First-principles data

Pt₂Ni in I4/mmm; MEAM (force field); atomic volume: 13.7 Å³ per atom
CdBe₃Te₄ in I4̄2m; HSE06; atomic volume: 25.1 Å³ per atom
NbNi in P4/mmm; LDA; atomic volume: 13.4 Å³ per atom
MnPd₃Zn₄ in P4/mmm, (001) biaxial strain, ε = -1%; PBEsol; atomic volume: 13.5 Å³ per atom
Ta₅V₁₆S₄₀ in P2/m; r2SCAN; atomic volume: 19.0 Å³ per atom
LiNiPt₂O₆ in C2/m; r2SCAN; atomic volume: 11.5 Å³ per atom
Sr₂Pt₃InSn₄ in P4̄m2; r2SCAN; atomic volume: 24.1 Å³ per atom
Ca2MgBiSb in Cmc21; r2SCAN+rVV10; atomic volume: 30.1 Å³ per atom
Si₂O₃ (silicon sesquioxide) in P6̄2c; r2SCAN; atomic volume: 15.4 Å³ per atom
Cs2Au2SnS4 in Fddd; r2SCAN+rVV10; atomic volume: 29.6 Å³ per atom; vs experiment: volume 29.98 Å³/atom (diffraction)
HfMo₃C₄ in Cmmm; r2SCAN-L; atomic volume: 10.9 Å³ per atom
ScZrS2 in R3m; r2SCAN; atomic volume: 17.8 Å³ per atom
ScNi₂In in Fm3̄m; r2SCAN; atomic volume: 15.1 Å³ per atom
SrCaSc₂Sb₂O₂ in Pmm2; WC; atomic volume: 24.0 Å³ per atom
Ga₂AlP₃ in P3m1; PBEsol; atomic volume: 20.2 Å³ per atom
FeMn₄Ni₄ in I4/mmm; PBEsol (remark: not the ground state; doubtful); atomic volume: 10.4 Å³ per atom
ZnBe3Se4 in P-43m; r2SCAN; atomic volume: 18.5 Å³ per atom
Ti₃Mn₆Al₂Si₂ in R3̄m; PBEsol; atomic volume: 12.1 Å³ per atom
KNiRhF₆ in Imma; r2SCAN+U; atomic volume: 14.9 Å³ per atom
EuPt₂(SO₄)₄ in C2/m; r2SCAN; atomic volume: 14.4 Å³ per atom
Ti₄Mo in I4/m, uniaxially strained by +1.5% along [100]; r2SCAN; atomic volume: 16.9 Å³ per atom
Ca2LaZn4Si4 in Immm; r2SCAN; atomic volume: 19.9 Å³ per atom
Ta₂Pd in I4/mcm; PET-MAD-S 1.6 (machine-learned potential); atomic volume: 17.3 Å³ per atom
La₆Pd₅Pt in Immm; r2SCAN; atomic volume: 24.7 Å³ per atom
CF₅NS₂ in P1̄, at 4.5 gigapascals; PET-OMAD-S+D3(BJ) (machine-learned potential); atomic volume: 11.8 Å³ per atom; vs experiment: CF5NS2 (P-1) at ambient pressure: volume 15.72 Å³/atom (diffraction)
TaRu₂In in Fm3̄m; SOGGA11; atomic volume: 16.3 Å³ per atom
pyrite-type manganese ditelluride; r2SCAN+rVV10; atomic volume: 27.4 Å³ per atom; vs experiment: volume 27.89 Å³/atom (diffraction)
La₃Rh₉GeB₂ in P3̄m1; r2SCAN; atomic volume: 16.6 Å³ per atom
Pb₂HfTiO₆ in Fm3̄m; PBEsol; atomic volume: 13.0 Å³ per atom
NbPd₅Zn in P4/mmm; HSE06; atomic volume: 15.6 Å³ per atom
Ba₂SrPd in Immm; r2SCAN+rVV10; atomic volume: 47.4 Å³ per atom
WTaRuNi in Pmmm; PET-OMat-S (machine-learned potential); atomic volume: 14.6 Å³ per atom